Computed values

Ru2TiSb (I4/mmm) was studied in r²SCAN, where its shear modulus equals 100 GPa and its Young's modulus equals 261 GPa.

Within GGA-PBEsol, W₅Ti₃ (R32, rhombohedral) is found to have a resistivity at 300 K of 138.4 μΩ cm.

K4CrS3 (Cc) was studied in r²SCAN, where its density equals 1.99 g/cm³, its energy above competing phases equals 91 meV/atom and its cohesive energy equals 3.09 eV/atom.

half-Heusler ScAuSn was studied in GGA-PBE, where its volume equals 23.0 Å³ per atom. Experimentally, it has a volume of 22.04 Å³/atom (diffraction).

Within optB86b-vdW, Pd3W4S14 (P312) is found to have a net moment of 0.00 μB per atom.

Within GGA-PBEsol, LiPO₃ (R3̄c, rhombohedral) is found to have a lowest optical phonon at the zone centre (negative if imaginary) of 128.1 cm⁻¹.

La₃Te₂S₂ (I2₁3, cubic) was studied in r2SCAN+rVV10, where its density equals 6.26 g/cm³, its energy above competing phases equals 140 meV/atom, its cohesive energy equals 5.48 eV/atom and its states at Fermi level equals 0.88 per eV per atom.

tetragonal CsO₂ (+1% biaxial strain in the (110) plane) was studied in CHGNet 0.3.0 (machine-learned potential), where its energy relative to the unstrained cell equals 0.605 meV/atom and its mean in-plane stress, positive in tension equals 0.357 GPa.

Within r2SCAN+U+rVV10, LiMnRuCl₆ (P312, trigonal) is found to have a volume of 20.9 Å³ per atom.

RbBF₄ (I4₁/amd, tetragonal) was studied in r2SCAN+rVV10, where its lowest optical vibration at Γ equals 21 cm⁻¹ and its highest vibration at Γ, with the longitudinal shift equals 1165 cm⁻¹.

Li₁₅Sb₂As₃ (C2/m, monoclinic) was studied in r2SCANh, where its theoretical least direct gap equals 2.01 eV, its theoretical band gap with spin-orbit coupling equals 1.59 eV, its density equals 3.06 g/cm³ and its energy above competing phases equals 29 meV/atom.

Within HSE06@PBE, zincblende ZnSe (F4̄3m, cubic) (+1% uniaxial strain along [111]) is found to have a theoretical band gap of 2.34 eV. Experimentally, unstrained ZnSe (F-43m) has a band gap of 2.8 eV (bulk).

The (001) facet of WNi₄ (I4/m, tetragonal) (7.1 Å film) was studied in GGA-PBE, where its theoretical band gap equals 0.00 eV.

Within r2SCAN+rVV10, LiEu₂GaSn₂ (P3m1, trigonal) is found to have a volume of 25.5 Å³ per atom.

Cr2TiS4 (Cm) was studied in r²SCAN, where its density equals 3.91 g/cm³, its energy above competing phases equals 19 meV/atom, its cohesive energy equals 4.57 eV/atom and its states at Fermi level equals 0.23 per eV per atom.

Mn₂BeSi₃ (I4₁md, tetragonal) was studied in r²SCAN, where its bulk modulus equals 221 GPa.

Within PET-OMat-S (machine-learned potential), TiHfC₂ (P4/mmm, tetragonal) is found to have a bulk modulus of 233 GPa.

Within r²SCAN, the (001) facet of Ti₂Pd₃ (Cmcm, orthorhombic) (6.8 Å film) (remark: doubtful: the cells may differ in a second way, such as a distortion that only some of them made, so their differences needn't come from the stated change) is found to have a work function of 4.28 eV.

ZrSe₂S (P2₁/m, monoclinic) was studied in HSE, where its theoretical band gap equals 1.47 eV.

α-GeTe was studied in DFT-LDA, where its theoretical smallest direct gap equals 0.500 eV.

NpAl₂ (Fd3̄m, cubic) was studied in r²SCAN, where its largest atomic moment equals 3.84 μB, its magnetisation equals 0.00 T, its size of the spin polarisation at Fermi level equals 0.0 % and its lead of parallel spins over the best other order equals -164 meV per magnetic atom. Experiment gives NpAl2 (Fd-3m) an ordered moment of 1.5 μB (for Np, by neutron diffraction, on a polycrystal) and a saturation moment per atom of 0.4033 μB (bulk magnetization).

hexagonal EuCl₃ was studied in r2SCAN+U, where its energy of the trivalent state above the divalent one equals -2.05 eV per ion and its shrinkage in volume from the divalent to the trivalent state equals 12.6 %.

LuSe₂S (Cmcm, orthorhombic) was studied in r2SCAN, for the best-conducting or the mean polarisation, where its energy of the lowest plasmon for the best-conducting or the mean polarisation equals 3.64 eV.

Within r²SCAN, In₂GaTe₂S₂ (Pm, monoclinic) (+3% uniaxial strain along [100]) is found to have a density of states within about 0.4 eV of the Fermi level of 0.243 states/eV per atom.

Be₂AlB (Cmcm, orthorhombic) was studied in r²SCAN, where its bulk modulus equals 133 GPa.

Within r2SCAN+rVV10, AgAuS (Cmme, orthorhombic) is found to have an energy of formation of -0.05 eV per atom.

Within GGA-PBEsol, LiBC (P6₃/mmc, hexagonal) (+0.5% uniaxial strain along [1-100]) is found to have a longitudinal speed of sound in a polycrystal of 12.38 km/s, a transverse speed of sound in a polycrystal of 7.875 km/s and an elastic Debye temperature of 1314 K.

Within a study of an altermagnet's splitting in HSE06 (with r2SCAN's k-mesh correction), CaTcO3 (Pnma) (remark: from a coarse k-mesh) is found to have a mean altermagnetic splitting in HSE06 of 0.024 eV.

Mg₃Sb₂As₄ (P4̄3m, cubic) was studied in r²SCAN, where its density of states within about 0.4 eV of the Fermi level equals 0.241 states/eV per atom.

CaY₂Be₃Si₃ (P6̄2m, hexagonal) was studied in r²SCAN, where its volume equals 18.0 Å³ per atom.

Within r2SCAN+U, CuNi₃O₄ (Pm3̄m, cubic) is found to have a volume of 9.2 Å³ per atom.

BaZn₃SnN₄ (Cm, monoclinic) was studied in r²SCAN, where its energy of formation equals -0.25 eV per atom.